First-principles data

Formula	Space group	System	Theory	Remark	V/N [Å^3/atom]	expt.
YB2	I4/mmm	-	OFR2	-	15.4	YB2 (P6/mmm): volume 11.98 Å³/atom (diffraction)
Y8Si3AsTe4	R-3m, no. 166	-	r2SCAN+rVV10	-	27.1	-
VFe4Au	F-43m, no. 216	-	r2SCAN	-	13.2	-
Nb2RhIr5	Pbam, no. 55	-	r2SCAN	-	14.8	-
Y2GaSi	P21/m, no. 11	-	r2SCAN	-	22.8	-
NaBrF2	R-3m, no. 166	-1.2% (0001) biaxial strain	rSCAN	-	17.7	-
CsKBe2Br6	Cm, no. 8	+1.5% (100) biaxial strain	PBEsol	-	32.1	-
Co2NiZn	P4mm, no. 99	-	r2SCAN	-	11.3	-
Y2Sc3Si4	P21/c, no. 14	-	r2SCAN	-	20.4	-
MnCoNiZn	F-43m, no. 216	-	HSE06	doubtful	12.8	-
Sr3AsP2	P-62m, no. 189	-	HSE06	-	29.3	-
ErCo2In	Pmma, no. 51	-	r2SCAN	-	17.7	-
Sr3Pd3Bi4	I-43d	-	r2SCAN+rVV10	-	27.4	-
CsKIn2I8	R-3, no. 148	-	r2SCAN+rVV10	-	46.3	-
CuPS3	P42/mnm, no. 136	P = 4 GPa	r2SCAN	-	18.8	-
D019 WCo3	P63/mmc, no. 194	+0.8% (10-10) biaxial strain	r2SCAN	doubtful	11.5	unstrained WCo3 (P63/mmc): volume 11.69 Å³/atom (diffraction)